compound, symmetry, case, theory, remark, result, expt.
monoclinic InCsSe3, Cc, -, PET-OMAD-S (machine-learned potential), -, enthalpy of formation -0.70 eV atom⁻¹, -
ZrTiO4, P21212, -, DFT (r2SCAN), -, C44 75.1 GPa; C55 83.4 GPa; C66 114 GPa, -
GaSbAs (75.6% As), F-43m, random-alloy phase, r2SCAN+rVV10, -, enthalpy of formation -0.36 eV atom⁻¹, -
tetradymite-type Sb2Te2Se, R-3m, -, r2SCAN+rVV10, -, enthalpy of formation -0.20 eV atom⁻¹, -
Ag5Au2Zn4, C2/m, -, DFT (r2SCAN), -, mean interband ε″ (800–2500 nm) 37, -
orthorhombic TiP2S6, Fdd2, 600 K, DFT (r2SCAN), -, cubic-to-harmonic force ratio in percent at classical thermal displacements 24; percentage contribution of four-phonon processes to the scattering of heat-carrying phonons 29; percentage contribution of tunneling to thermal conductivity 20, -
FeVSe2, P-4m2, at 600 K, r2SCAN+rVV10, -, median group velocity of heat-carrying phonons along the direction of lowest thermal conductivity 1.1 km s⁻¹; median relaxation time of heat-carrying phonons along the lowest-κ direction 28 ps, -
orthorhombic NbTa14Ti, Cmmm, -, DFT (r2SCAN), -, wavelength at the reflectance minimum 550 nm; reflectance at the local minimum of the reflection spectrum 35 %, -
monoclinic RbH5P2O8 (rubidium pentahydrogen diphosphate), C2/c, electrons in the conduction band, HSE06 + spin-orbit coupling, -, (S²σ/τ)_max at room temperature 3.0 ×10¹⁰ W/(m K² s); (S²σ/τ)_max at T = 600 K 8.4 ×10¹⁰ W/(m K² s); (S²σ/τ)_max at T = 900 K 15 ×10¹⁰ W/(m K² s), -
BiF3, Cmcm, -, HSE06+D3, doubtful: two programs disagree under rVV10, volume 13.7 Å^3/atom, "BiF3 (Fm-3m): volume = 12.09 Å³/atom (295 K, diffraction)"
tetragonal Bi15Po2O16Cl15, P4mm, -, HSE06+D3, -, crystallographic density Dx 8.25 g cm⁻³; formation energy ΔEcp relative to the most competing phases 46 meV/atom, -
monoclinic Ag4Ba3Ge2, C2/m, -, DFT (r2SCAN), -, n(Ge 4p) per atom summed over filled states 3.8; Ge 4p-band center vs. EF (occupied states) -1.43 eV, -
hexagonal Zn5Mg, P6/mmm, -, DFT (r2SCAN), -, bare Drude plasma energy 7.40 eV; minimum Drude plasma frequency over polarization directions 7.33 eV; energy of the lowest plasmon mode 11.87 eV; Q_LSP (−ε′/ε″) at 633 nm 0.51; solar absorptance of an opaque sample 24 %; daylight transmittance of a 10 nm film 14 %, -
interface between WGe2 and GaN(0001), -, -, r2SCAN with HSE06 band edges, this method failed its lab check, electron Schottky barrier 1.17 eV; hole Schottky barrier 1.98 eV, -
Sc2ZrIn, I-4m2, -, DFT (r2SCAN), -, largest spin magnetic moment in an atom-centered sphere 0.64 μB, -
rhombohedral FeNiO3, R3, -, r2SCAN+U, -, Pugh's ratio B/G 2.05; longitudinal acoustic velocity 7.46 km s⁻¹; transverse wave speed cT 4.06 km s⁻¹; vm 4.53 km s⁻¹; θ_Debye 632 K; minimum lattice thermal conductivity κ_min 1.9 W/(m·K), -
antiperovskite Ca3SnO, Pm-3m, (110) surface, DFT (r2SCAN), -, E_vac − E_VBM 1.87 eV, -
orthorhombic W2NbB4, Immm, -, DFT (r2SCAN), -, mean interband ε″ (800–2500 nm) 61, -
orthorhombic La2SeS2, Immm, -, r2SCAN+rVV10, -, Pugh's ratio B/G 3.29; longitudinal acoustic velocity 4.12 km s⁻¹; transverse wave speed cT 1.91 km s⁻¹; vm 2.16 km s⁻¹; θ_Debye 200 K; minimum lattice thermal conductivity κ_min 0.43 W/(m·K), -
orthorhombic BiGaSe3O9, P2_12_12_1, -, DFT (r2SCAN), -, n-type DOS effective mass 5.6 m_e; CB effective density of states at room temperature 3.3e+20 cm^-3; splitting between the lowest and second-lowest conduction bands 0.00 eV; hole mass 6.7 m_e; mdh* 6.6 m_e; 300 K effective density of valence-band states NV 4.3e+20 cm^-3, -
interface between Cd and ZnSe(110), -, -, DFT (r2SCAN), -, interfacial energy 0.0524 J/m², -
orthorhombic Co4VTiTa6, Amm2, -, DFT-PBEsol, -, volume 14.6 Å^3/atom, -
tetragonal Al2ZnNb, I-4m2, -, DFT (r2SCAN), -, zz component of the Nb electric-field-gradient tensor in its principal axis system -5.23 ×10²¹ V/m²; (Vxx − Vyy)/Vzz at the Nb site 0.00; Nb NQCC (absolute value) 40.5 MHz; maximum niobium nuclear quadrupole resonance (NQR) frequency 6.74 MHz; zz component of the Zn electric-field-gradient tensor in its principal axis system -3.63 ×10²¹ V/m²; (Vxx − Vyy)/Vzz at the Zn site 0.00, -
triclinic GaSe2, P1, -, SCAN, -, CBM effective mass 0.24 m_e, -